First-principles data

* TlCu4S3 in P4/mmm: isotropic Eliashberg theory in r2SCAN isotropic Eliashberg T_c 0.1 K
* CuAl2-type Ta2Ni: isotropic Eliashberg theory in PBEsol isotropic Eliashberg T_c 2.4 K [lab value: superconducting temperature 0.9 K (C16)]
* IrCd4 in Im-3m: isotropic Eliashberg theory in PBEsol isotropic Eliashberg T_c 0.7 K
* CaSiH in R-3m: isotropic Eliashberg theory in r2SCAN isotropic Eliashberg T_c 0.0 K
* Zr3Zn in I4/mmm: isotropic Eliashberg theory in r2SCAN isotropic Eliashberg T_c 0.2 K
* CaAcRuIr3 in R3m: isotropic Eliashberg theory in PBEsol isotropic Eliashberg T_c 9.8 K
* Ba2CuS2Cl2 in I4/mmm: isotropic Eliashberg theory in PBEsol isotropic Eliashberg T_c 0.0 K
* Li2IrSn in F-43m: isotropic Eliashberg theory in PBEsol isotropic Eliashberg T_c 0.0 K
* BaIn2 in Imma: isotropic Eliashberg theory in PBEsol isotropic Eliashberg T_c 0.0 K
* SrAu4Cd2 in I4/mmm: isotropic Eliashberg theory in PBEsol isotropic Eliashberg T_c 0.0 K
* RbHg2 in Imma: isotropic Eliashberg theory in PBEsol isotropic Eliashberg T_c 1.2 K
* LaIr2 in Fd-3m: isotropic Eliashberg theory in PBEsol isotropic Eliashberg T_c 0.0 K [lab value: superconducting temperature 0.48 K]
* YGaI in P-3m1: isotropic Eliashberg theory in PBEsol isotropic Eliashberg T_c 0.0 K
* RuPtIn2Sn2 in R-3m: isotropic Eliashberg theory in PBEsol isotropic Eliashberg T_c 2.1 K
* Ti3Se4S2 in P-3m1: isotropic Eliashberg theory in PBEsol isotropic Eliashberg T_c 0.3 K
* CaCuH in Cmcm: isotropic Eliashberg theory in PBEsol isotropic Eliashberg T_c 0.1 K
* LiNb2N3 in Immm: isotropic Eliashberg theory in PBEsol isotropic Eliashberg T_c 23.7 K
* Ba5Ga in P4/mmm: isotropic Eliashberg theory in PBEsol isotropic Eliashberg T_c 2.5 K
* Ba2CuSi2P in P3m1: isotropic Eliashberg theory in PBEsol isotropic Eliashberg T_c 0.3 K
* LaPd5 in P6/mmm: isotropic Eliashberg theory in PBEsol isotropic Eliashberg T_c 1.0 K
* CsCl-type CaPd in Pm-3m: isotropic Eliashberg theory in PBEsol isotropic Eliashberg T_c 0.0 K
* ScBeSi in P-6m2: isotropic Eliashberg theory in PBEsol isotropic Eliashberg T_c 0.0 K
* Ca2InN in Cmcm: isotropic Eliashberg theory in PBEsol isotropic Eliashberg T_c 1.9 K [lab value: superconducting temperature 0.6 K (from the heat capacity's jump, on a polycrystal)]
* SrSn5 in P6/mmm: isotropic Eliashberg theory in PBEsol isotropic Eliashberg T_c 4.3 K